Calculated properties

When the Ti-Ni-Zn compound Ti3Ni12Zn (space group P4/mmm, #123) is calculated with DFT-r2SCAN, the energy above the convex hull is 0.0 meV/atom, the cohesive energy of the solid is 4.84 eV per atom, the total DOS at the Fermi energy is 0.34 per eV per atom, the bare Sommerfeld coefficient is 12.6 mJ/(mol K²) and the mass per unit volume is 8.40 g cm⁻³. We ran PBEsol+DMFT on the Hf-Mn-Zn compound HfMn4Zn (space group F-43m, #216) and found that its Sommerfeld parameter γ is 27.012 mJ/(mol K²). We ran PBEsol+DMFT on the (0001) surface plane of magnesium iron germanide MgFe6Ge4 (space group R-3m, #166) (19.5 Å thick layer) and found that its Sommerfeld parameter γ is 284.5 mJ/(mol K²). When BaCa2LaCo (space group P4/mmm) is calculated with DFT-r2SCAN, the energy above the convex hull is 121 meV/atom, the cohesive energy of the solid is 2.88 eV per atom, the total DOS at the Fermi energy is 0.55 per eV per atom, the bare Sommerfeld coefficient is 6.45 mJ/(mol K²) and the mass per unit volume is 3.70 g cm⁻³. When the nickel gallium silicide Ni12GaSi3 (space group P4/mmm, #123) is calculated with DFT-r2SCAN, the energy above the convex hull is 0.0 meV/atom, the cohesive energy of the solid is 4.94 eV per atom, the total DOS at the Fermi energy is 0.56 per eV per atom, the bare Sommerfeld coefficient is 21.1 mJ/(mol K²) and the mass per unit volume is 8.43 g cm⁻³. We ran PBEsol+DMFT on the Rh-Cu-Al compound Rh2CuAl3 (space group P4/mmm, #123) and found that its Sommerfeld parameter γ is 3.576 mJ/(mol K²). We ran DFT-r2SCAN on TiNiPdAu (space group I-4m2) and found that its energy above the convex hull is 54 meV/atom, its cohesive energy of the solid is 4.67 eV per atom, its total DOS at the Fermi energy is 0.37 per eV per atom, its bare Sommerfeld coefficient is 3.52 mJ/(mol K²), its mass per unit volume is 11.85 g cm⁻³ and its heat of formation with spin-orbit effects included is -0.474 eV per atom. We ran PBEsol+DMFT on the vanadium boride VB2 (space group R-3m, #166) (constrained to the WB2 lattice) and found that its Sommerfeld parameter γ is 4.968 mJ/(mol K²). When VB2 (P6/mmm) is measured, the Sommerfeld coefficient is 3.99 mJ/(mol K²) (from the heat capacity, on a strongly textured, nearly single-crystalline sample). We ran r2SCAN+rVV10 on the strontium calcium selenide SrCa2Se3 (space group P-3m1, #164) and found that its isochoric molar heat capacity at 50 K is 49.8 J/(mol K), its isochoric molar heat capacity at 100 K is 105.6 J/(mol K), its isochoric molar heat capacity at 200 K is 136.2 J/(mol K), its isochoric molar heat capacity at 298 K is 143.4 J/(mol K), its isochoric molar heat capacity at 600 K is 148.2 J/(mol K) and its isochoric molar heat capacity at 1000 K is 148.8 J/(mol K). We ran PBEsol+DMFT on the zirconium cobalt silicide Zr4CoSi4 (space group C2/m, #12) and found that its Sommerfeld parameter γ is 8.082 mJ/(mol K²). We ran PBEsol+DMFT on SrPdNiBiSb (space group P4/nmm, #129) and found that its Sommerfeld parameter γ is 6.330 mJ/(mol K²). When the Y-Ga-Sn compound Y4GaSn (space group C2/c, #15) is calculated with DFT-r2SCAN, the energy above the convex hull is 87 meV/atom, the cohesive energy of the solid is 4.34 eV per atom, the total DOS at the Fermi energy is 0.57 per eV per atom, the bare Sommerfeld coefficient is 8.04 mJ/(mol K²), the mass per unit volume is 5.27 g cm⁻³ and the heat of formation with spin-orbit effects included is -0.574 eV per atom.